DFT results

Sb2TeS2 (R3m, rhombohedral), electrons; HSE06 + SOC; thermopower at 300 K for a doping level of 1e+18 cm⁻³ -396 μV/K; thermopower at 300 K for a doping level of 1e+19 cm⁻³ -202 μV/K; thermopower at 300 K for a doping level of 1e+20 cm⁻³ -67 μV/K
amorphous Si50Ti25La16Sr9 oxide; r2SCAN+rVV10 (remark: a learned potential made the glass); mass per unit volume 3.66 g/cm³
orthorhombic BaSiO3 (001)/rhombohedral LaAlO3 (0001) stack; r2SCAN+rVV10 with HSE06 band edges; valence band offset Ev(film) − Ev(substrate) 0.0516 eV; conduction band offset Ec(film) − Ec(substrate) 1.27 eV
La3Ga5O12 (Ia-3d); r2SCAN shifted to the HSE06 gap; lowest photon energy with direct absorption coefficient α_dir ≥ 10 μm⁻¹ 6.20 eV; linear absorption coefficient (direct transitions, 589 nm) 0.00 per μm; limiting efficiency of a 0.5-micrometre-thick solar cell based on the direct absorption spectrum 0.0 %
bismuth oxyselenide (I4/mmm, tetragonal), +3% biaxial strain in the (110) plane; PBEsol; lowest ω_opt(Γ) (< 0 if imaginary) -26.75 cm^-1
PtGeSeS2 (C2/m, monoclinic), at 300 K; r2SCAN+rVV10; phonon frequency below which 50% of the heat is carried for a grain size of 100 nm 65 cm^-1; phonon frequency below which 90% of the heat is carried for a grain size of 100 nm 133 cm^-1
HfIn3Y3Te8 (R-3m, rhombohedral); r2SCAN+rVV10; worst-axis ρ0λ 570 ×10⁻¹⁶ Ω m²
Cu2GaAlO4 (P-3m1), O vacancy, site 2d at 1/3 2/3 0.09, in the growth that favours it most; r2SCAN with HSE06 band edges (remark: further charges may be stable); defect formation energy ΔHD,q (q = +2, EF = EV) 2.29 eV; defect formation energy ΔHD,q (q = 0, EF = EV) 3.29 eV
cubic PbS (100) on cubic InAs (100); r2SCAN+rVV10; interfacial work of separation 0.705 J/m^2; shortest distance across the interface 2.75 Å; interface dipole potential step ΔV -0.486 eV
ordered AgGaSe1.5S0.5 (C2, monoclinic); HSE06 + SOC; Seebeck coefficient α at 900 K without doping -681 μV/K
SnRhRuTi (F-43m, cubic); r2SCAN; calculated band gap of the insulating spin channel 0.27 eV
Ni2Hf6N (C2/m, monoclinic); r2SCAN; electronic DOS at the Fermi energy 0.69 per eV per atom
Ga2ZnKP3 (Ama2, orthorhombic); HSE06; calculated band gap 0.80 eV
Hf3Ca4O10 (I4/mmm, tetragonal); HSE06; calculated band gap 5.14 eV
Bi3LaSe6 (P21/m, monoclinic), H_i center, in the growth that favours it most; r2SCAN+rVV10 with HSE06 band edges; defect formation energy ΔHD,q (q = +1, EF = EV) 0.59 eV; defect formation energy ΔHD,q (q = -1, EF = EV) 2.64 eV
CdAg4Si2S7 (Cc, monoclinic), F_S center, site 4a at 0.39 0.2 0.62; HSE06; (-/+) charge transition level above the VBM 1.94 eV; (-/+) charge transition level below the CBM 0.44 eV
GaCoZr (P-62m, hexagonal), (10-10) facet, a half layer of GaCoZr termination above Ga; r2SCAN; electron work function 3.98 eV
antifluorite potassium chloroplatinate (Fm-3m, cubic), V_K center; r2SCAN+rVV10 with HSE06 band edges (remark: further charges may be stable); (-/0) charge transition level above the VBM 0.89 eV; (-/0) charge transition level below the CBM 2.18 eV
PtFe3BaSb12 (R-3, rhombohedral); r2SCAN; atomic volume 23.2 Å³ per atom
CuFeO5P (Pnma, orthorhombic); r2SCAN+U; ΔE_hull 0.0 meV atom⁻¹; theoretical density 4.41 g/cm³
InZn4Au5 (P4/mmm, tetragonal); r2SCAN; bandgap calculated with spin–orbit coupling (SOC) 0.00 eV
Tb3Si2S8I (C2/c, monoclinic); r2SCAN; one-dimensional r.m.s. amplitude of vibration of terbium atoms at 298 K 0.101 Å; one-dimensional r.m.s. amplitude of vibration of silicon atoms at 298 K 0.088 Å; one-dimensional r.m.s. amplitude of vibration of sulfur atoms at 298 K 0.100 Å; one-dimensional r.m.s. amplitude of vibration of iodine atoms at 298 K 0.131 Å
tolovkite (IrSbS); r2SCAN; ε(0) 18.8
Ni7Ge4 (Imm2), (100) surface, ending in Ni7Ge4 over Ni7Ge4; r2SCAN; surface energy 1.46 J/m^2
Co2TeO6 (P42/mnm, tetragonal); r2SCAN+U; mean vibrational wavenumber of the Co sublattice 346 cm^-1; mean vibrational wavenumber of the Te sublattice 261 cm^-1; mean vibrational wavenumber of the O sublattice 526 cm^-1
Cu3La3Mg3As5P (P31m, trigonal); PBE0; calculated band gap 1.64 eV
Au5Mg6Ge (Cmmm, orthorhombic); r2SCAN; interband part of Im ε(ω) at a photon energy of 0.5 eV 138; interband part of Im ε(ω) at a photon energy of 0.75 eV 83; interband part of Im ε(ω) at a photon energy of 1 eV 52; interband part of Im ε(ω) at a photon energy of 1.25 eV 40; interband part of Im ε(ω) at a photon energy of 1.5 eV 27; interband part of Im ε(ω) at a photon energy of 2 eV 12
KHS3 (P21, monoclinic); r2SCAN; main component Vzz of the EFG tensor at K 1.45 ×10²¹ V/m²; EFG asymmetry parameter η at the K site 0.69; magnitude of CQ(K) 2.11 MHz; frequency of the uppermost K NQR line 1.14 MHz; main component Vzz of the EFG tensor at H 1.14 ×10²¹ V/m²; EFG asymmetry parameter η at the H site 0.19
Zr2SSeTe2 (Pm), sheet, 1 layer; rVV10; heat of formation -1.07 eV atom⁻¹
La2PdScO6 (C2/m); r2SCAN; dNN(Pd–O) 2.02 Å; dNN(Sc–O) 2.07 Å; dNN(La–O) 2.32 Å
vanadium dioxide (I4/m, tetragonal); r2SCAN+U; dNN(V–O) 1.77 Å
CaNb2O6 (Pm-3); r2SCAN+rVV10; atomic volume 13.0 Å³ per atom [expt.: CaNb2O6 (Pbcn): volume 12.41 Å³/atom (diffraction)]